{"formula": "CoF6Fr2Na", "sg": "C2/m", "xc": "r²SCAN+U", "calculated least direct gap [eV]": 2.39, "calculated band gap with spin-orbit coupling [eV]": 2.32}
{"formula": "Cu2In", "sg": "C2/m", "xc": "MS-B86bl", "remark": "doubtful: it includes the strain energy of another functional's geometry", "energy of formation [eV/atom]": 0.0, "measured": "Cu2In (η, P63/mmc): formation enthalpy -24 kJ/mol"}
{"formula": "AgBaIn2", "sg": "R-3m", "xc": "r2SCAN meta-GGA", "electrons per atom (filled shells, In 5p)": 2.5, "band centre from the Fermi level (filled shells, In 5p) [eV]": -1.92}
{"formula": "Al2GaMn (100) surface", "sg": "P42/mnm", "xc": "r2SCAN meta-GGA", "surface energy [J/m2]": 1.5}
{"formula": "C2LiO2", "sg": "C2/m", "xc": "r2SCAN meta-GGA", "shear modulus [GPa]": 16.2, "Young's modulus [GPa]": 43.5, "Poisson ratio": 0.34, "density [g/cm³]": 1.91, "hydrostatic bulk modulus [GPa]": 35.2, "universal anisotropy index": 9.2}
{"formula": "MoSeTe", "sg": "R3m", "case": "temp. 300 K", "xc": "r²SCAN+rVV10", "lattice thermal conductivity [W/(m K)]": 22, "isotopically pure lattice thermal conductivity [W/(m K)]": 24, "lattice thermal conductivity in 100 nm grains [W/(m K)]": 10, "lattice thermal diffusivity [mm²/s]": 13, "isochoric heat capacity [MJ/(m³ K)]": 1.68, "heat capacity weighted anharmonic linewidth percent of frequency": 0.37}
{"formula": "Cu4InY", "sg": "F-43m", "xc": "r2SCAN meta-GGA", "field gradient Vzz (Y) [×10²¹ V/m²]": 0.00, "field gradient Vzz (Cu) [×10²¹ V/m²]": -5.51, "field gradient's asymmetry (Cu)": 0.00, "quadrupole coupling size (Cu) [MHz]": 29.3, "highest NQR line (Cu) [MHz]": 14.7, "field gradient Vzz (In) [×10²¹ V/m²]": 0.00}
{"formula": "IrKS2", "sg": "R3m", "case": "uniaxially strained by +1.5% along [0001]", "xc": "MS0", "energy relative to the unstrained cell [meV/atom]": 1.180, "uniaxial stress, positive in tension [GPa]": 1.348}
{"formula": "CaBe2Ge2-type Ir2LaSi2", "xc": "r2SCAN meta-GGA", "resistivity times mean free path along worst axis [×10⁻¹⁶ Ω m²]": 34.3}
{"formula": "NaAgMnH6", "sg": "F-43m", "xc": "WC", "largest spin moment on one atom [μB]": 2.807, "magnetocrystalline anisotropy (positive for an easy axis) [meV/atom]": 0.000, "magnetocrystalline anisotropy per volume (positive for an easy axis) [MJ/m³]": 0.000, "orbital moment of the most magnetic element [μB]": 0.007}
{"formula": "CuH2O12Se4Sr2", "sg": "P-1", "case": "neutral v(Se), under Se-rich conditions, 2i site with fractional coordinates 0.2, 0.55, 0.78", "xc": "r2SCAN meta-GGA", "unrelaxed formation energy [eV]": 8.85, "change of net moment [μB]": 0.0}
{"formula": "marcasite-type NiSe2 (100) surface", "case": "top layer a half-occupied layer of Ni, then Se, from the bulk band edges", "xc": "r2SCAN meta-GGA", "surface electron affinity [eV]": 4.7}
{"formula": "S3SeSnTa", "sg": "P3m1", "xc": "LAK", "density of states within about 0.2 eV of the Fermi level [states/eV per atom]": 0.342}
{"formula": "D019 Co3Ti", "sg": "P63/mmc", "xc": "r2SCAN meta-GGA", "electrons per atom (filled shells, Ti 3d)": 3.0, "band centre from the Fermi level (filled shells, Ti 3d) [eV]": -2.45, "electrons per atom (filled shells, Co 3d)": 7.8, "band centre from the Fermi level (filled shells, Co 3d) [eV]": -2.36}
{"formula": "LaO6RaRuZn", "sg": "Cm", "xc": "r2SCAN meta-GGA", "nearest neighbours (Ru–O) [Å]": 1.93, "nearest neighbours (Zn–O) [Å]": 2.10, "nearest neighbours (La–O) [Å]": 2.47, "nearest neighbours (Ra–O) [Å]": 2.66}
{"formula": "Cu2NiS8Sn3", "sg": "R-3m", "xc": "r2SCAN meta-GGA", "net moment [μB/atom]": 0.0}
{"formula": "LaNaO4Si", "sg": "Pnma", "xc": "r2SCAN meta-GGA", "field gradient Vzz (Na) [×10²¹ V/m²]": -0.62, "field gradient's asymmetry (Na)": 0.87, "quadrupole coupling size (Na) [MHz]": 1.55, "highest NQR line (Na) [MHz]": 0.871, "field gradient Vzz (La) [×10²¹ V/m²]": -16.3, "field gradient's asymmetry (La)": 0.89}
{"formula": "GaGd3O6", "sg": "Cmc21", "xc": "Boltzmann equation in the hybrid HSE06", "remark": "without scattering by spins", "ratio of the best direction's lattice thermal conductivity to the worst's at 300 K by the Boltzmann equation in HSE06": 1.65, "lattice thermal conductivity in its worst direction at 300 K by the Boltzmann equation in HSE06 [W/(m K)]": 3.16, "mean lattice thermal conductivity in HSE06 at 300 K [W/(m K)]": 4.14, "measured": "thermal conductivity 3.2 W/(m K) (polycrystal, 98% dense, 295 K, laser flash)"}
{"formula": "AgCl6MnRb", "sg": "C2", "xc": "r²SCAN+U+rVV10 shifted to the HSE06 gap", "calculated onset above band gap [eV]": 0.03, "onset of direct absorption at 10 per μm [eV]": 1.78, "direct absorption at 589 nm [per μm]": 1.8, "efficiency of an ideal solar cell 0.5 μm thick by direct absorption [%]": 26.6}
{"formula": "Li4AlRuO6", "sg": "C2", "xc": "r2SCAN meta-GGA", "volume [Å³/atom]": 9}
{"formula": "Bi2ZnNiO6", "sg": "P21/c", "xc": "r²SCAN+U", "quadrupole coupling size (Zn) [MHz]": 9.61, "highest NQR line (Zn) [MHz]": 2.78, "field gradient Vzz (Ni) [×10²¹ V/m²]": 1.88, "field gradient's asymmetry (Ni)": 0.47, "quadrupole coupling size (Ni) [MHz]": 7.37, "highest NQR line (Ni) [MHz]": 3.82}
{"formula": "PdTaV", "sg": "P4mm", "case": "pressurized to 4.5 GPa", "xc": "DFT-LDA", "density of states within about 0.2 eV of the Fermi level [states/eV per atom]": 0.890}
{"formula": "Br6Pu2Tl", "sg": "P-31m", "xc": "HSE06 hybrid DFT", "calculated least direct gap [eV]": 0.65}
{"formula": "GdIrRuSi2", "sg": "I-4m2", "xc": "r2SCAN meta-GGA", "sizes of spin moments (with spin-orbit coupling, Gd) [μB]": 7.05}